r²SCAN + spin-orbit coupling gives tetragonal WRh₂O₆ (#136) (remark: The undoped crystal's own electrons and holes change the coefficient by 10 μV/K or more up to 10²⁰ per cm³ at 300 K, up to 10²¹ at 600 K and up to 10²¹ at 900 K, and the second set's often at heavier doping and lower temperature too. Those values, of which some even have their sign reversed, hang on the gap, and on giving electrons and holes the same relaxation time. r2SCAN usually makes a gap too narrow. HSE06 gives these bands a gap of 1.21 eV) a undoped conductivity over relaxation time (300 K) of 1.4 ×10¹⁸ per Ω m s, a undoped conductivity over relaxation time (600 K) of 4.8 ×10¹⁸ per Ω m s and a undoped conductivity over relaxation time (900 K) of 9.4 ×10¹⁸ per Ω m s. HSE06 + spin-orbit coupling predicts that electron transport in tetragonal ZnCa₂N₂ (#139) has a highest power factor over relaxation time (300 K) of 21 ×10¹⁰ W/(m K² s), a highest power factor over relaxation time (600 K) of 40 ×10¹⁰ W/(m K² s) and a highest power factor over relaxation time (900 K) of 60 ×10¹⁰ W/(m K² s). DFT-r2SCAN predicts that trigonal Ru₃WSc₂ (#164) has a resistivity times mean free path along worst axis of 21.7 ×10⁻¹⁶ Ω m². DFT-HSE06 gives Na2Ag2MnCl6 (C2/m) a theoretical least direct gap of 4.30 eV. DFT-r2SCAN gives cubic YCa₃As₃ (#198) (calculated at 300 K) a lattice thermal conductivity of 2.2 W/(m K), an isotopically pure lattice thermal conductivity of 2.2 W/(m K), a lattice thermal conductivity in 100 nm grains of 1.9 W/(m K), a lattice thermal diffusivity of 1.4 mm²/s, an isochoric heat capacity of 1.58 MJ/(m³ K) and a heat capacity weighted anharmonic linewidth percent of frequency of 1.3. DFT (LDA) gives monoclinic GaInS₂ (#11) (+1.6% biaxial strain parallel to (010)) (remark: without LO-TO splitting) a highest zone-center phonon of 420 cm-1. r²SCAN+rVV10 gives triclinic C₁₄H₉IN₂ (#2) an electron mass (along a) of 2.4 m_e, an electron mass (at 18° from the normal to the ac plane) of 14 m_e and an electron mass (at 18° from c) of 30 m_e. revPBE0 predicts that RbSc5Te4Se4 (Cm) has a theoretical band gap of 2.0 eV. DFT-HSE06 predicts that triclinic Al₂Fe₃Si₃ (#2) has a theoretical band gap of 1.0 eV. In the lab, Al2Fe3Si3 (P-1) shows a band gap of 0.18 eV (polycrystal, Arrhenius plot of resistivity). r²SCAN+rVV10 gives tetragonal Ba₄P₂Se (#141) an energy above hull of 86 meV/atom, a cohesive energy of 4.17 eV/atom and a density of 4.24 g/cm³. r²SCAN+rVV10 predicts that orthorhombic PtCs₂Sb₂ (#63) has an electrons per atom (filled shells, Cs 5p) of 6.0, a band centre from the valence band top (filled shells, Cs 5p) of -9.35 eV, an electrons per atom (filled shells, Pt 5d) of 9.2, a band centre from the valence band top (filled shells, Pt 5d) of -2.08 eV, an electrons per atom (filled shells, Sb 5s) of 1.7 and a band centre from the valence band top (filled shells, Sb 5s) of -8.62 eV. r²SCAN+U predicts that CsAgFeCrV2O9 (P21/m) (remark: the magnetic order is undecided) has a magnetic moment of 0.1 μB/atom. r²SCAN+U gives triclinic SnMn₄H₂Si₄B₂O₁₈ (#2) an elastic constant (C44) of 45.8 GPa, an elastic constant (C55) of 52.9 GPa, an elastic constant (C66) of 40.2 GPa, an elastic constant (C14) of -3.2 GPa, an elastic constant (C15) of 5.4 GPa and an elastic constant (C16) of 1.8 GPa. r²SCAN+U predicts that hexagonal ScMn₂Ba₃O₉ (#194) (calculated at 600 K) has a median free path (heat carriers) of 20 nm, a median speed (heat carriers) of 3.1 km/s and a median lifetime (heat carriers) of 5.4 ps. DFT-r2SCAN gives orthorhombic Zn₆Au₅Mn (#71) a mean Bader charge (Mn) of 0.76 e, a mean Bader charge (Au) of -0.72 e and a mean Bader charge (Zn) of 0.47 e. DFT-r2SCAN predicts that K2Al2O3F2 (C2/m) has an energy above hull of 23 meV/atom, a cohesive energy of 5.25 eV/atom and a density of 2.60 g/cm³. DFT-r2SCAN predicts that monoclinic Ni₅Co₃ (#10) has a formation energy of 0.0 eV/atom. DFT-HSE06 gives Se on As's site next to Si on As's site in zinc-blende GaAs (F-43m) a binding energy (positive if they attract) (Se_As(+1) + Si_As(-1) → Se_As–Si_As(0)) of 0.29 eV. DFT-r2SCAN gives monoclinic La₁₁LuY₁₂O₄₈ (#8) a density of 5.83 g/cm³, an energy above competing phases of 30 meV/atom and a cohesive energy of 6.40 eV/atom. r²SCAN+rVV10 gives tetragonal cesium tin triiodide (#127) a magnetic moment of 0.0 μB/atom. AM05 predicts that a tetragonal Zn₃Zr₂Hf(110) slab (#123) (9.3 Å thick layer) has a density of states within about 0.2 eV of the Fermi level of 0.954 states/eV per atom. r²SCAN+U predicts that a cubic GeWO₄(201) slab (#198) has a surface energy of 0.2 J/m2. DFT-HSE06 gives monoclinic CuCs₂Cl₃ (#15) a theoretical least direct gap of 4.35 eV and a theoretical band gap with spin-orbit coupling of 4.29 eV. DFT-r2SCAN gives CdSe(0001) contacted by Lu₃Si₅ an interface energy of -1.05 J/m². DFT-r2SCAN predicts that rhombohedral Al₃InPd₄ (#146) has a mean Bader basin volume (Pd) of 21.1 Å³, a mean Bader basin volume (In) of 15.6 Å³ and a mean Bader basin volume (Al) of 7.5 Å³. r²SCAN+rVV10 gives rhombohedral MnY₃Ca₃Se₈ (#166) a field gradient Vzz (Ca) of 0.66 ×10²¹ V/m², a field gradient's asymmetry (Ca) of 0.68, a quadrupole coupling size (Ca) of 0.654 MHz, a highest NQR line (Ca) of 0.133 MHz, a field gradient Vzz (Y) of 2.42 ×10²¹ V/m² and a field gradient's asymmetry (Y) of 0.39. r²SCAN+U+rVV10 predicts that CuCo2Br6 (C2/c) has an energy above hull of 79 meV/atom and a density of 4.39 g/cm³. DFT-r2SCAN gives GaRuSbO6 (P42nm) (at 600 K) a cubic forces at classical thermal displacements percent of harmonic of 17, a four phonon percent of heat carrying phonons scattering of 7 and a tunnelling percent of conductivity of 6. DFT-r2SCAN predicts that orthorhombic scandium sesquiselenide (#71) (uniaxially strained by -0.5% along [010]) has a volume of 25 Å³/atom. r²SCAN+rVV10 predicts that Na2AuTeI6 (P1) has a formation energy of -0.6 eV/atom. DFT-r2SCAN predicts that Cu2AlSnSe4 (I-42m) has a Poisson ratio of 0.41, a density of 5.13 g/cm³ and a hydrostatic bulk modulus of 60.2 GPa. DFT-r2SCAN predicts that cubic CoFeTiSi (#225) has a volume of 12 Å³/atom.